monoclinic Ga2Al2BiSb3 (space group C2) was studied in GGA-PBEsol, where its heat of formation equals -0.06 eV atom⁻¹.
orthorhombic MgHf2TiN4 (space group Imma) was studied in r²SCAN, where its heat of formation equals -1.77 eV atom⁻¹.
Within r2SCAN+SOC, monoclinic Ba3SrAg4Te6 (space group Cm) (remark: doubtful: it includes the strain energy of another functional's geometry) is found to have a heat of formation of -1.22 eV atom⁻¹.
Within r²SCAN, orthorhombic MgCdP4 (space group F222) is found to have a heat of formation of -0.33 eV atom⁻¹.
Within r²SCAN, hexagonal Mn4C3N (space group P-6m2) is found to have a heat of formation of 0.17 eV atom⁻¹.
Within r²SCAN, orthorhombic Y4GaN5 (space group Pmn21) is found to have a heat of formation of -1.64 eV atom⁻¹.
La4Bi3Te (space group Cmmm) was studied in r2SCAN+rVV10, where its heat of formation equals -1.46 eV atom⁻¹.
Fe11O16 (space group P2/m) was studied in r2SCAN+U, where its heat of formation equals -1.62 eV atom⁻¹.
Within r2SCAN+rVV10, hexagonal TaS2 (space group P63/mmc) is found to have a heat of formation of -1.18 eV atom⁻¹. Experimentally, it has a formation enthalpy of -354 kJ/mol (powder, Kubaschewski's thermochemical tables).
trigonal ZnNbF6 (space group P312) was studied in r2SCAN+rVV10 (remark: doubtful: a missing or small moment may come from starting with too little spin, or none), where its heat of formation equals -2.95 eV atom⁻¹.
SmRh2Ge2 (space group I4/mmm) was studied in r²SCAN, where its heat of formation equals -0.97 eV atom⁻¹.
Within SevenNet-0 (machine-learned potential), orthorhombic Hg2ZnTe3 (space group Immm) is found to have a heat of formation of -0.09 eV atom⁻¹.
triclinic BaCo2GeO6 (space group P-1) (spin-paired calculation) was studied in r2SCAN+U, where its heat of formation equals -1.88 eV atom⁻¹.
orthorhombic CrPO4 (space group Pnma) was studied in r2SCAN+U, where its heat of formation equals -2.46 eV atom⁻¹.
Within r²SCAN, hexagonal AgAu2Al (space group P63/mmc) is found to have a heat of formation of -0.19 eV atom⁻¹.
orthorhombic NbTe2 (space group Fmm2) was studied in r2SCAN+rVV10, where its heat of formation equals -0.54 eV atom⁻¹.
hexagonal Ba2Mn2Bi2O (space group P63/mmc) was studied in r2SCAN+rVV10, where its heat of formation equals -1.27 eV atom⁻¹.
cubic MoMnRhSi (space group F-43m) was studied in r²SCAN, where its heat of formation equals -0.45 eV atom⁻¹.
Within GGA-PBEsol, La4CSeS (space group Imma) is found to have a heat of formation of -1.21 eV atom⁻¹.
monoclinic Bi2Te2O7 (space group C2/m) was studied in r²SCAN, where its heat of formation equals -1.18 eV atom⁻¹.
Within r2SCAN+rVV10, monoclinic Ca2GaGeN (space group P21/m) is found to have a heat of formation of -0.88 eV atom⁻¹.
Within HSE06, monoclinic Zr3Zn4In2 (space group C2/m) (remark: doubtful: it includes the strain energy of another functional's geometry) is found to have a heat of formation of -0.34 eV atom⁻¹.
Within r2SCAN+U, orthorhombic LuCuO3 (space group Cmc21) is found to have a heat of formation of -2.27 eV atom⁻¹.
Within HSE06, orthorhombic Zn2Cd3S2Te3 (space group Imm2) is found to have a heat of formation of -0.67 eV atom⁻¹.